Within HSE06, Na3VOS3 (R3m) is found to have a calculated least direct gap of 2.00 eV. Within r2SCAN, Th2Pt5In4 (R3m) is found to have a magnetic moment of 0.00 μB/atom. Within PBEsol, rock-salt ScAs (Fm-3m) (+2% biaxial strain in the (001) plane) is found to have a resistivity from phonons at 300 K (in the basal plane) of 17.39 μΩ cm, a resistivity from phonons at 300 K (along c) of 14.77 μΩ cm, an electron-phonon coupling constant λ of 0.124 and an electrons' mean free path at 300 K of 25.45 nm. In experiments on unstrained ScAs (Fm-3m), the resistivity is 219 μΩ cm (powder, 300 K, four-lead). Within HSE06, Si2(NH3)O4 (R3) is found to have a volume of 10.0 Å³/atom. LiTm(TeO3)2 (R3) was studied in r²SCAN+rVV10, where its bulk modulus equals 32 GPa. B2AlP2Sb (I-4m2) was studied in PBEsol, where its volume equals 16.5 Å³/atom. AuCu3-type YIn3 (Pm-3m) was studied in r2SCAN, where its lowest optical phonon at the zone centre (negative if imaginary) equals 91.44 cm⁻¹, its electron-phonon coupling constant λ equals 0.497 and its electrons' mean free path at 300 K equals 9.418 nm. Within r2SCAN, VMnB2 (Cc) is found to have a density of 6.07 g/cm³, a cohesive energy of 5.70 eV/atom and a states at Fermi level of 0.379 per eV per atom. Cs2Mg2(SO4)3 (P63) was studied in r2SCAN, where its volume equals 14.3 Å³/atom. Within PBEsol, TaTiC2 (P4/nmm) ((2,2) superlattice) is found to have a volume of 10.5 Å³/atom. Within r²SCAN+rVV10, RbNaSe (P4/nmm) is found to have a density of 3.42 g/cm³, an energy above competing phases of -47 meV/atom and a cohesive energy of 2.86 eV/atom. Within r2SCAN, δ′-NbN ((0001)-plane biaxial strain: -1%) (remark: without LO-TO splitting) is found to have a highest zone-center phonon of 677 cm-1. Within r2SCAN, Tl2ClBr (P4/mmm) is found to have a calculated band gap of 2.49 eV. Within r2SCAN, Mo2CoGa2B2 (Cmmm) is found to have a shear modulus of 103 GPa and a Young's modulus of 268 GPa. FeCl2 (R-3) was studied in PBE, where its density equals 3.04 g/cm³, its energy above competing phases equals 166 meV/atom and its cohesive energy equals 3.18 eV/atom. Experimentally, FeCl2 (R-3m) has a density of 3.162 g/cm³ (298 K) and a cohesive energy of 3.47 eV per atom (heats of formation). CaLuIr2 (Fm-3m) was studied in PBE, where its density equals 12.95 g/cm³, its energy above competing phases equals 160 meV/atom, its cohesive energy equals 5.67 eV/atom and its states at Fermi level equals 0.41 per eV per atom. NaGaSnO4 (P21/m) was studied in r2SCAN, where its density equals 5.02 g/cm³, its energy above competing phases equals 60 meV/atom and its cohesive energy equals 4.57 eV/atom. Li2Mn2(PO4)3 (P2_1/c) was studied in r²SCAN+U, where its calculated least direct gap equals 1.45 eV. Within r²SCAN+rVV10, LuSCl (Pmmn) is found to have a density of 5.35 g/cm³ and a cohesive energy of 5.47 eV/atom. Within WC, AlAs ((110)-plane biaxial strain: -2.4%, cell clamped out of plane) (remark: doubtful: the result may have an error that comes from the set-up or the analysis) is found to have an electron effective mass of 0.31 m_e. In the lab, unstrained AlAs (F-43m) shows an electron mass of 0.71 m_e (low temperature). K4PbO3 (P-1) was studied in PBEsol, where its formation energy equals -1.24 eV/atom. Sn2SeO3 (R-3m) was studied in MACE-MPA-0 (machine-learned potential), where its formation energy equals -1.27 eV/atom. bcc Rb was studied in r2SCAN, where its elastic constant C44 equals 1.89 GPa, its Drude plasma energy (mean over directions) equals 3.830 eV and its resistivity times mean free path, ρλ (mean over directions) equals 26.35 10⁻¹⁶ Ω m². Experimentally, it has a C44 of 1.7 GPa (bcc, 298 K) and a plasma energy of 3.65 eV (from optical plasma edge, core polarisation neglected). Within r²SCAN+rVV10, a (0001)-oriented surface of YZnGa (P6_3/mmc) is found to have a surface energy of 1.57 J/m2. Na2TiO3 (C2/c) was studied in r2SCAN, where its density equals 3.69 g/cm³, its energy above competing phases equals 109 meV/atom and its cohesive energy equals 5.11 eV/atom. Measurements on Na2TiO3 (phase not stated) find a density of 3.19 g/cm³. Within r²SCAN+D4, a (110)-oriented surface of BaThTe4 (C2/m) (17.1 Å thin film) (remark: doubtful: it includes the strain energy of another functional's geometry) is found to have a surface energy of 0.69 J/m2. LiSrBi (F-43m) was studied in r²SCAN+rVV10, where its density equals 4.79 g/cm³ and its cohesive energy equals 2.88 eV/atom. Within r²SCAN+rVV10, Y4IrI5 (C2/m) is found to have a density of 5.80 g/cm³, an energy above competing phases of 5 meV/atom, a cohesive energy of 4.60 eV/atom and a states at Fermi level of 0.29 per eV per atom. Within a symmetry test for piezoelectricity, Li3H2F (Cmcm) is found to have a largest harvesting figure e31,f²/ε of 0.0 GPa, a hydrostatic piezoelectric coefficient of 0.0 pC/N, a largest piezoelectric shear coefficient of 0.0 pC/N and a largest coupling of a shear thickness vibration of 0.0 %. Within r²SCAN+rVV10, AgIO3 (R3c) is found to have a volume of 15.1 Å³/atom. In experiments on AgIO3 (Pca21), the volume is 15.94 Å³/atom (diffraction). Within r2SCAN, Zr6CoAs2 (P-62m) is found to have a density of 7.21 g/cm³, an energy above competing phases of 11 meV/atom, a cohesive energy of 5.74 eV/atom and a states at Fermi level of 0.78 per eV per atom. Within r2SCAN, B2 ScRu (Pm-3m) ((001)-plane biaxial strain: +1%) is found to have a lowest optical phonon at the zone centre (negative if imaginary) of 207.8 cm⁻¹.